Compound, Space group, System, Theory, Remark, Result, measured
Cs3HSe, "Pmmn, #59", -, r²SCAN+rVV10, -, electron effective mass 0.99 m₀, -
manganese gold protactinium oxide (MnAuPaO6), "P4_2nm, #102", -, r²SCAN+U shifted to the HSE06 gap, -, calculated energy difference ΔE (absorption onset minus band gap) 0.01 eV; direct-transition absorption coefficient α(589 nm) 7.2 per μm; ideal PCE at 0.5 μm absorber thickness (direct transitions only) 33.2 %, -
nickel copper silicide (NiCu14Si), "Amm2, #38", -, r²SCAN, -, calculated energy gap 0.0 eV, -
silver nickel palladium oxide (AgNiPd2O6), "C2/m, #12", temperature: 600 K, r²SCAN+U, -, 3rd-order/2nd-order force ratio in percent for thermal displacements with classical statistics 21; percent 4-phonon contribution to τ⁻¹ of heat-carrying phonons 18; Wigner coherence term as a percentage of total κL 15, -
strontium pyrovanadate, "C2/m, #12", holes in the valence band, HSE06 with spin–orbit coupling, -, "Seebeck coefficient (1e+18 cm⁻³ doping, 900 K) 834 μV/K; Seebeck coefficient (1e+19 cm⁻³ doping, 900 K) 636 μV/K; Seebeck coefficient (1e+20 cm⁻³ doping, 900 K) 438 μV/K; Seebeck coefficient (1e+21 cm⁻³ doping, 900 K) 244 μV/K", -
orthorhombic barium disilicide, "Pnma, #62", holes in the valence band, HSE06 with spin–orbit coupling, -, "Seebeck coefficient (1e+18 cm⁻³ doping, 300 K) 476 μV/K; Seebeck coefficient (1e+19 cm⁻³ doping, 300 K) 282 μV/K; Seebeck coefficient (1e+20 cm⁻³ doping, 300 K) 117 μV/K; Seebeck coefficient (1e+21 cm⁻³ doping, 300 K) 49 μV/K", -
barium palladium arsenide (BaPd5As3), "Cmcm, #63", -, r²SCAN, -, barium 5d density of states at the Fermi energy per eV per barium atom 0.29; palladium 4d density of states at the Fermi energy per eV per palladium atom 0.30; arsenic 4s density of states at the Fermi energy per eV per arsenic atom 0.029; arsenic 4p density of states at the Fermi energy per eV per arsenic atom 0.45, -
CoGeOS, "P2_1/m, #11", -, r²SCAN+rVV10, -, convex hull distance ΔE_hull 370 meV per atom; cohesive energy per atom 4.36 eV atom⁻¹; density 4.37 g/cm^3, -
zirconium platinum carbide (Zr3PtC), "Cmcm, #63", -, r²SCAN+rVV10, -, shear modulus of elasticity 82 GPa; modulus of elasticity in tension 212 GPa, -
wurtzite ZnS, P63mc, -, r²SCAN+rVV10, -, elastic constant C33 156 GPa; elastic constant C44 29.0 GPa; elastic constant C66 33.9 GPa, "C33 140.8 GPa, C44 28.6 GPa, C66 32.4 GPa"
cesium neodymium terbium telluride (Cs2NdTbTe4), "P-3m1, #164", -, r²SCAN+rVV10 shifted to the HSE06 gap, -, n⊥c (λ = 589 nm) 2.86; c-axis refractive index at 589 nm 2.64, -
C4F6, "R-3m, #166", 6 GPa, r²SCAN+D3(BJ), doubtful, mh* (harmonic average over directions) 4.754 m₀, -
amorphous Ge22.22Sb22.22Se55.56, -, -, r²SCAN+rVV10, a learned potential made the glass, density 4.92 g/cm^3, -
ε-niobium nitride, "P6_3/mmc, #194", -, r²SCAN, -, 400–700 nm absorption cross section per volume of a sphere in water in the small-particle limit 6.9 μm²/μm³; 700–1350 nm absorption cross section per volume of a sphere in water in the small-particle limit 1.7 μm²/μm³, -
WB on Si(111), -, -, r²SCAN, -, interfacial energy γ 1.75 J m⁻², -
Hf5P2Te4, "R-3m, #166", -, HSE06, -, calculated SOC-corrected band gap 0.00 eV, -